DFT results

formula & space group & system & method & remark & Sommerfeld coefficient γ [mJ/(mol K²)] & experiment \\
\hline
hexagonal RuGa2Al6 & P-62m & - & PBEsol+DMFT & - & 5.895 & - \\
tetragonal CaPd2Au4 & I4/mmm & (101) surface plane, 8.4-Å-thick slab & PBEsol+DMFT & - & 4.431 & - \\
B20 MnSi & - & -0.5% (110) biaxial strain & PBEsol+DMFT & - & 10.848 & unstrained MnSi (B20, P213): Sommerfeld coefficient = 36 mJ/(mol K²) (helical magnetic state) \\
hexagonal Ni6ZnGe & P-6m2 & lattice parameters set to Ni6ZnSn values & PBEsol+DMFT & - & 59.392 & - \\
hexagonal Ti3Pd2PtIn3 & P-62m & ε = +3.6% along [0001], all other strain components zero & PBEsol+DMFT & - & 27.801 & - \\
trigonal Rh7Co2 & P-31m & - & PBEsol+DMFT & not the ground state & 56.457 & - \\
tetragonal LaNi2P2 & I4/mmm & +1% (001) biaxial strain & PBEsol+DMFT & - & 4.905 & LaNi2P2 (I4/mmm): Sommerfeld coefficient = 7.4 mJ/(mol K²) (at low temperatures, from the heat capacity, on a polycrystal) \\
tetragonal TiIr & - & shear strain of +5.4% between the [001] and [100] directions & PBEsol+DMFT & - & 5.346 & - \\